tetragonal MoMnAs in P4/nmm by PBEsol+DMFT -> electronic heat capacity coefficient γ 4.881 mJ/(mol K²)
trigonal MoHf2C3 in P3m1 by PBEsol+DMFT -> electronic heat capacity coefficient γ 10.722 mJ/(mol K²)
orthorhombic RuAl2 in Cmcm by PBEsol+DMFT -> electronic heat capacity coefficient γ 2.406 mJ/(mol K²)
TiGaBr6 in R-3 by PBEsol+DMFT -> electronic heat capacity coefficient γ 8.784 mJ/(mol K²)
Sr2RuGaN in P4/mmm by PBEsol+DMFT -> electronic heat capacity coefficient γ 5.250 mJ/(mol K²)
2H-niobium disulphide (NbS2) in P63/mmc, +1.5% biaxial strain in the (0001) plane by PBEsol+DMFT -> electronic heat capacity coefficient γ 8.709 mJ/(mol K²) [lab value: NbS2 (P63/mmc): Sommerfeld coefficient 18.39 mJ/(mol K²) (below 10 K, from the heat capacity, on a polycrystal)]
cubic VAl12 in Im-3 by PBEsol+DMFT -> electronic heat capacity coefficient γ 25.22 mJ/(mol K²)
tetragonal Ru4Co5 in I4/mmm by PBEsol+DMFT -> electronic heat capacity coefficient γ 44.946 mJ/(mol K²)
orthorhombic Mn2B2Si in Cmmm, -2.4% biaxial strain in the (001) plane by PBEsol+DMFT -> electronic heat capacity coefficient γ 13.890 mJ/(mol K²)
monoclinic La2Ni2Zn in C2/m by PBEsol+DMFT -> electronic heat capacity coefficient γ 8.910 mJ/(mol K²)
B2 rhodium aluminide (RhAl), -2% biaxial strain in the (110) plane by PBEsol+DMFT -> electronic heat capacity coefficient γ 1.190 mJ/(mol K²)
WMoGeSi3 in P4/mmm by PBEsol+DMFT -> electronic heat capacity coefficient γ 0.984 mJ/(mol K²)
MgLa2Co2 in Cmmm, +1.2% uniaxial strain along [001] by PBEsol+DMFT -> electronic heat capacity coefficient γ 21.140 mJ/(mol K²)
hexagonal CaNiSi2 in P63/mmc by PBEsol+DMFT -> electronic heat capacity coefficient γ 2.844 mJ/(mol K²)
cubic HfZrRh4 in F-43m by PBEsol+DMFT -> electronic heat capacity coefficient γ 17.562 mJ/(mol K²)
triclinic PtCu4Ni2 in P-1 by PBEsol+DMFT -> electronic heat capacity coefficient γ 18.347 mJ/(mol K²)
TaVTi4Ga2 in I4/mmm by PBEsol+DMFT -> electronic heat capacity coefficient γ 57.088 mJ/(mol K²)
tetragonal WFe2Pt in I-4m2 by PBEsol+DMFT -> electronic heat capacity coefficient γ 31.568 mJ/(mol K²)
IrCo in Pm-3m by PBEsol+DMFT (remark: not the ground state) -> electronic heat capacity coefficient γ 29.02 mJ/(mol K²)
monoclinic MoV2N in C2/m by PBEsol+DMFT -> electronic heat capacity coefficient γ 8.960 mJ/(mol K²)
orthorhombic Nb3GaN in Cmcm by PBEsol+DMFT -> electronic heat capacity coefficient γ 6.930 mJ/(mol K²)
trigonal ZrMo2SiC4 in P3m1 by PBEsol+DMFT -> electronic heat capacity coefficient γ 6.840 mJ/(mol K²)
TiVCo2P2 in P-4m2 by PBEsol+DMFT -> electronic heat capacity coefficient γ 31.356 mJ/(mol K²)
tetragonal Pt4Ni3Sn in I4/mmm, (100) face, 5.8 Å film by PBEsol+DMFT -> electronic heat capacity coefficient γ 76.296 mJ/(mol K²)
orthorhombic Ca3MgCuSe5 in Imm2 by PBEsol+DMFT -> electronic heat capacity coefficient γ 7.37 mJ/(mol K²)
rhombohedral TiTa2SnC4 in R3m by PBEsol+DMFT -> electronic heat capacity coefficient γ 1.824 mJ/(mol K²)
tetragonal CoRu2Cu in P4/mmm by PBEsol+DMFT -> electronic heat capacity coefficient γ 23.772 mJ/(mol K²)
tetragonal Zr3Ru2Cu in P4/mmm by PBEsol+DMFT -> electronic heat capacity coefficient γ 8.904 mJ/(mol K²)
trigonal SnNi2Se3 in P-3m1, (0001) face, 5.1 Å film by PBEsol+DMFT -> electronic heat capacity coefficient γ 8.676 mJ/(mol K²)
rhombohedral ZrNb3Se8 in R-3m, on the lattice of ZrTi3Se8 by PBEsol+DMFT -> electronic heat capacity coefficient γ 16.81 mJ/(mol K²)
Co in P6/mmm by PBEsol+DMFT -> electronic heat capacity coefficient γ 22.92 mJ/(mol K²) [lab value: Co (P63/mmc): Sommerfeld coefficient 4.73 mJ/(mol K²) (low-temperature specific heat)]
hexagonal Sc3Pd2Ga3Si in P-62m, on the lattice of Sc3Pd2Al3Si by PBEsol+DMFT -> electronic heat capacity coefficient γ 6.579 mJ/(mol K²)